{"compound": "LaCd", "space_group": "R3̄m, #166", "method": "TPSS", "DOS near EF (about ±0.4 eV) [states/eV per atom]": 1.099}
{"compound": "KSb", "space_group": "P2₁/c, #14", "method": "r²SCAN+D3", "formation enthalpy [eV atom⁻¹]": -0.58, "measured": "formation enthalpy -83 kJ/mol, or -0.43 eV/atom (298 K, thermochemical tables)"}